PBEsol run on L12 AgPt3 (remark: doubtful) finished: density of states within about 0.2 eV of the Fermi level = 0.909 states/eV per atom
PBEsol run on L10 CuNi (P4/mmm, #123) (remark: doubtful) finished: density of states within about 0.2 eV of the Fermi level = 1.141 states/eV per atom
PBEsol run on rock-salt CdSe (remark: doubtful) finished: density of states within about 0.2 eV of the Fermi level = 0.202 states/eV per atom
PBE run on TaVN (P4/nmm) finished: density of states within about 0.2 eV of the Fermi level = 0.426 states/eV per atom
PBEsol run on A15 AlMo3 (Pm-3n, #223), on the lattice of Mo3Si (remark: doubtful) finished: density of states within about 0.2 eV of the Fermi level = 0.384 states/eV per atom
r2SCAN run on CaCu5 (P6/mmm) finished: density of states within about 0.2 eV of the Fermi level = 0.405 states/eV per atom, Drude plasma energy (mean over directions) = 6.590 eV, Drude plasma energy (in the basal plane) = 5.577 eV, Drude plasma energy (along c) = 8.250 eV, resistivity times mean free path, ρλ (mean over directions) = 9.498 10⁻¹⁶ Ω m², resistivity times mean free path, ρλ (in the basal plane) = 12.29 10⁻¹⁶ Ω m²
PBEsol run on Sc2C (P-3m1), on the lattice of Ta2C finished: density of states within about 0.2 eV of the Fermi level = 1.019 states/eV per atom, mean Fermi velocity = 1.942 10⁵ m/s
PBEsol run on D019 ZrNi3 (P63/mmc) finished: density of states within about 0.2 eV of the Fermi level = 0.263 states/eV per atom
LDA+U run on 1T-TiLiSe2 finished: density of states within about 0.2 eV of the Fermi level = 0.544 states/eV per atom, mean Fermi velocity = 3.675 10⁵ m/s
revPBE run on γ-ZrH, +2.25% shear strain between [001] and [100] finished: density of states within about 0.2 eV of the Fermi level = 0.542 states/eV per atom, mean Fermi velocity = 3.070 10⁵ m/s, energy relative to the unstrained cell = 1.046 meV/atom, shear stress = 1.102 GPa
PBEsol run on tetragonal W2TaNb (P4/mmm, #123) finished: density of states within about 0.2 eV of the Fermi level = 0.629 states/eV per atom, mean Fermi velocity = 7.423 10⁵ m/s, shear modulus (Hill average) = 83.54 GPa, Young's modulus (Hill average) = 226.4 GPa, elastic constant C11 = 366.0 GPa, elastic constant C12 = 219.0 GPa
r2SCAN+rVV10 run on rock-salt InSb (Fm-3m, #225) finished: density of states within about 0.2 eV of the Fermi level = 0.598 states/eV per atom, mean Fermi velocity = 10.01 10⁵ m/s, energy relative to the zinc blende structure = 151.2 meV/atom
PBE+D3(BJ) run on TiZrBr2, ultrathin sheet, two layers, parallel, Br over Br finished: density of states within about 0.2 eV of the Fermi level = 0.599 states/eV per atom, binding energy of the two layers = 0.294 J/m²
r2SCAN run on CuAu-type IrNb finished: density of states within about 0.2 eV of the Fermi level = 0.768 states/eV per atom, mean Fermi velocity = 6.445 10⁵ m/s, shear modulus (Hill average) = 110.2 GPa, Young's modulus (Hill average) = 291.6 GPa, elastic constant C11 = 453.3 GPa, elastic constant C12 = 155.6 GPa; vs experimental value: Young's modulus = 268 GPa (L1_0)
PBEsol+D3(BJ) run on rock-salt LaS finished: density of states within about 0.2 eV of the Fermi level = 0.516 states/eV per atom, mean Fermi velocity = 7.585 10⁵ m/s, shear modulus (Hill average) = 46.57 GPa, Young's modulus (Hill average) = 120.7 GPa, elastic constant C11 = 250.4 GPa, elastic constant C12 = 22.65 GPa
LAK run on stumpflite (PtSb) finished: density of states within about 0.2 eV of the Fermi level = 0.462 states/eV per atom, mean Fermi velocity = 7.376 10⁵ m/s
PBEsol run on LaCu2 (P6/mmm), at 2.5 GPa finished: density of states within about 0.2 eV of the Fermi level = 0.600 states/eV per atom, mean Fermi velocity = 5.419 10⁵ m/s, Drude plasma energy (mean over directions) = 5.330 eV, Drude plasma energy (in the basal plane) = 5.738 eV, Drude plasma energy (along c) = 4.403 eV, resistivity times mean free path, ρλ (mean over directions) = 10.72 10⁻¹⁶ Ω m²
revPBE run on fcc Al, +1% uniaxial strain along [110] finished: density of states within about 0.2 eV of the Fermi level = 0.388 states/eV per atom, mean Fermi velocity = 14.92 10⁵ m/s, Drude plasma energy (mean over directions) = 12.44 eV, resistivity times mean free path, ρλ (mean over directions) = 5.031 10⁻¹⁶ Ω m², energy relative to the unstrained cell = 0.873 meV/atom, uniaxial stress, positive in tension = 1.347 GPa; vs experimental value: unstrained Al (Fm-3m): plasma energy = 14.76 eV (Drude fit to measurements, epsilon infinity taken as 1), product of resistivity and mean free path = 7.6 10⁻¹⁶ Ω m² (single crystal, by Fuchs' model, residual resistivity against thickness)
PBEsol run on tetragonal PdVSi (P4/nmm, #129) finished: density of states within about 0.2 eV of the Fermi level = 0.963 states/eV per atom, Drude plasma energy (mean over directions) = 4.043 eV, Drude plasma energy (in the basal plane) = 4.710 eV, Drude plasma energy (along c) = 2.166 eV, resistivity times mean free path, ρλ (mean over directions) = 10.09 10⁻¹⁶ Ω m², resistivity times mean free path, ρλ (in the basal plane) = 7.552 10⁻¹⁶ Ω m²
PBEsol run on trigonal MoW2 (P-3m1, #164) finished: density of states within about 0.2 eV of the Fermi level = 0.504 states/eV per atom, mean Fermi velocity = 7.801 10⁵ m/s, Drude plasma energy (mean over directions) = 7.988 eV, Drude plasma energy (in the basal plane) = 7.928 eV, Drude plasma energy (along c) = 8.108 eV, resistivity times mean free path, ρλ (mean over directions) = 7.273 10⁻¹⁶ Ω m²
LDA run on Li2PdIn (F-43m), (110) surface, 8.9 Å film finished: density of states within about 0.2 eV of the Fermi level = 0.480 states/eV per atom
r2SCAN run on A15 Nb3Ga (Pm-3n) finished: density of states within about 0.2 eV of the Fermi level = 1.368 states/eV per atom
PBE run on orthorhombic NbTiSi4 (Amm2, #38), (010) face, 5.3 Å film finished: density of states within about 0.2 eV of the Fermi level = 0.672 states/eV per atom
PBEsol run on trigonal ZrHfCN (P3m1, #156) finished: density of states within about 0.2 eV of the Fermi level = 0.317 states/eV per atom, mean Fermi velocity = 5.106 10⁵ m/s, shear modulus (Hill average) = 157.2 GPa, Young's modulus (Hill average) = 389.8 GPa, elastic constant C11 = 480.3 GPa, elastic constant C12 = 152.3 GPa